Computed values

The (010) surface of Cs2PbZn2S4 (C2/m) (6.1 Å film) was studied in PBEsol+D3(BJ) (remark: doubtful: it includes the strain energy of another functional's geometry), where its γ_surf equals 0.72 J/m^2.
Within r²SCAN+rVV10, Y6Sb5S (#12) is found to have a minimum yttrium–sulfur bond distance d_min of 2.95 Å and a minimum yttrium–antimony bond distance d_min of 3.04 Å.
Within r²SCAN + SOC, free holes in SnBi4S7 (#164) (remark: The undoped crystal's own electrons and holes change the coefficient by 10 μV/K or more up to 10¹⁸ per cm³ at 300 K, up to 10²⁰ at 600 K and up to 10²⁰ at 900 K, and the second set's often at heavier doping and lower temperature too. Those values, of which some even have their sign reversed, hang on the gap, and on giving electrons and holes the same relaxation time. r2SCAN usually makes a gap too narrow. HSE06 gives these bands a gap of 0.50 eV) is found to have a thermoelectric power at 900 K and a carrier density of 1e+18 cm⁻³ of -111 μV K⁻¹, a thermoelectric power at 900 K and a carrier density of 1e+19 cm⁻³ of -100 μV K⁻¹, a thermoelectric power at 900 K and a carrier density of 1e+20 cm⁻³ of 76 μV K⁻¹ and a thermoelectric power at 900 K and a carrier density of 1e+21 cm⁻³ of 149 μV K⁻¹.
Within DFT (r2SCAN), La3Rh3Ga8 (Immm) is found to have a ħω_p of 2.75 eV, an RMS Fermi velocity of 3.00 ×10⁵ m/s, a ρ_0λ product of 21.9 ×10⁻¹⁶ Ω m², a lowest Drude plasma frequency of 2.11 eV, a max. plasma freq. of 3.16 eV and a best-axis ρλ of 17.9 ×10⁻¹⁶ Ω m².
KMgCl3·6H2O (#15) was studied in r²SCAN + SOC, where its energy separation of the spin-split valence bands equals 0.00 meV, its coefficient α of the SOC-induced valence-band spin splitting equals 0.00 eV Å, its conduction band spin-splitting energy equals 0.00 meV and its spin-splitting coefficient α_CB equals 0.00 eV Å.
Within r²SCAN+rVV10 with HSE06 band edges, S on Ge's site in Ge2SeS (Pmc21) (site 2b at 0.5 0.36 0.25, in the growth that favours it most) (remark: further charges may be stable) is found to have an E_f(q = +2, E_F = E_VBM) of 2.28 eV, an E_f(q = +1, E_F = E_VBM) of 2.07 eV, an E_f(q = 0, E_F = E_VBM) of 2.00 eV and an E_f(q = -2, E_F = E_VBM) of 3.32 eV.
Cl substituting for O in SrRu2O6 (P-31m) (1 in 18) was studied in hybrid DFT (HSE06) (remark: doubtful), where its computed widest band gap in the vicinity of the Fermi level equals 1.041 eV and its computed highest occupied to lowest unoccupied eigenvalue gap equals 1.041 eV. Measurements on undoped SrRu2O6 (P-31m) find a band gap of 0.4 eV (single crystal, 10 K, Ru L3 RIXS).
Within DFT (r2SCAN), Pu3Pa2CeN6 (#12) is found to have a local magnetic moment on Ce of -0.42 μ_B and a local magnetic moment on Pa of 0.11 μ_B.
In4SnS3 (I4/mmm) was studied in DFT-PBEsol (remark: without LO-TO splitting), where its highest Γ-point phonon frequency equals 210 cm^-1.
Pd3Y2Sr (#123) was studied in DFT (r2SCAN), where its DOS at the Fermi level equals 0.56 per eV per atom.
Au6Cs4S5 (#157) was studied in r²SCAN + SOC, where its energy separation of the spin-split valence bands equals 0.00 meV, its coefficient α of the SOC-induced valence-band spin splitting equals 0.07 eV Å and its conduction band spin-splitting energy equals 1 meV.
Within DFT (r2SCAN), Al5Cu6La (#70) is found to have a CIELAB lightness of 82, a colour parameter a* of 0.00, a CIELAB yellow-blue coordinate b* of 0.00 and a C*_ab of 0.00.
UAgSmO5 (#166) was studied in DFT (r2SCAN), where its heat of formation equals -2.82 eV/atom.
MnW5 (#65) was studied in DFT (r2SCAN), where its imaginary part of the interband dielectric function at 0.5 eV equals 70, its imaginary part of the interband dielectric function at 0.75 eV equals 58, its imaginary part of the interband dielectric function at 1 eV equals 52, its imaginary part of the interband dielectric function at 1.25 eV equals 50, its imaginary part of the interband dielectric function at 1.5 eV equals 39 and its imaginary part of the interband dielectric function at 2 eV equals 26.
Pt6MnTi (#123) was studied in DFT (r2SCAN), where its reflectance (λ = 450 nm) equals 65 %, its reflectance (λ = 550 nm) equals 64 %, its reflectance (λ = 633 nm) equals 63 % and its reflectance (λ = 650 nm) equals 63 %.
The (100) facet of Li5GeAs3 (#15) was studied in RPBE, where its RPBE adsorption energy of H equals 0.05 eV, its RPBE adsorption energy of S equals -0.43 eV and its RPBE adsorption energy difference E_ads(H) − E_ads(S) equals 0.48 eV.
Within DFT (r2SCAN), BiB3O6 (Pca21) is found to have a net magnetization of 0.00 μB/atom.
Within DFT (r2SCAN), theta-TaN is found to have an elongation at peak tensile stress of 32 % and a c-axis ideal tensile strength σ_ideal of 120.8 GPa.
Within strained cells' levels (r²SCAN, without spin-orbit coupling), MgGa2SnN4 (I-42m) is found to have a deformation potential Ξ of the conduction band of 4.0 eV.
NbIr3 (100) (Pm-3m)/NbBO4 (110) (I41/amd) was studied in r²SCAN+rVV10 (remark: this method failed a lab check: work of separation), where its ideal work of separation equals 2.36 J/m^2.
MgFeO4 (Pnc2) (on the lattice of MgRuO4) was studied in DFT-PBEsol, where its lowest Γ-point phonon frequency excluding acoustic modes (imaginary reported as negative) equals 107.3 cm^-1.
ZrSiS (001) (P4/nmm)/ScPt (110) (Pm-3m) was studied in r²SCAN+rVV10, where its ideal work of separation equals 1.37 J/m^2, its shortest interatomic distance across the interface equals 2.46 Å and its V_CPD equals 1.15 eV.
Ir3Co5 (#65) was studied in DFT (r2SCAN), where its average Bader charge of Co equals 0.38 e and its average Bader charge of Ir equals -0.63 e.
Ni13Sc4C4 (#65) was studied in DFT (r2SCAN), where its unscreened free-carrier plasma energy ħω_p equals 2.22 eV, its lowest principal unscreened plasma frequency equals 1.95 eV, its lowest plasmon energy ħω_pl equals 13.12 eV, its −ε_1/ε_2 at 633 nm equals 0.10, its solar-weighted absorptance of an optically thick sample equals 43 % and its T_vis of a 10 nm film equals 26 %.
A Sr vacancy defect in monoclinic ScSr2SbO6 was studied in hybrid DFT (HSE06) (remark: further charges may be stable), where its (2+/1+) level relative to the valence band maximum equals 0.39 eV, its (2+/1+) level's depth below the conduction band minimum equals 5.32 eV, its (1+/2-) level relative to the valence band maximum equals 0.90 eV and its (1+/2-) level's depth below the conduction band minimum equals 4.81 eV.
NiCo2Sc4 (#166) was studied in DFT (r2SCAN), where its minimum scandium–cobalt bond distance d_min equals 2.64 Å and its minimum scandium–nickel bond distance d_min equals 2.71 Å.
Within HLE17, NiCu2SiO4 (#10) is found to have a max. atomic spin moment m_s of 1.548 μ_B.
Mn2CaC2 (#139) was studied in DFT (r2SCAN), where its interband ε_2 averaged over 800–2500 nm equals 17.
PtZnSeO6 (#163) was studied in r²SCAN+rVV10, where its bulk modulus equals 166 GPa.
VMg2LaN4 (#31) was studied in DFT (r2SCAN), where its modulus of elasticity in shear equals 45.6 GPa, its Young's modulus equals 122 GPa, its transverse contraction ratio equals 0.33, its density equals 4.36 g cm⁻³, its bulk modulus equals 120 GPa and its elastic anisotropy index Aᵁ equals 0.61.
Within DFT (r2SCAN), BeCo2B2 (#127) is found to have a heat of formation of -0.28 eV/atom.
Co3BeTa2 (#166) (using the Ta2BeNb3 cell parameters) was studied in MACE-MPA-0 (machine-learned potential), where its lowest Γ-point phonon frequency excluding acoustic modes (imaginary reported as negative) equals -29.30 cm^-1.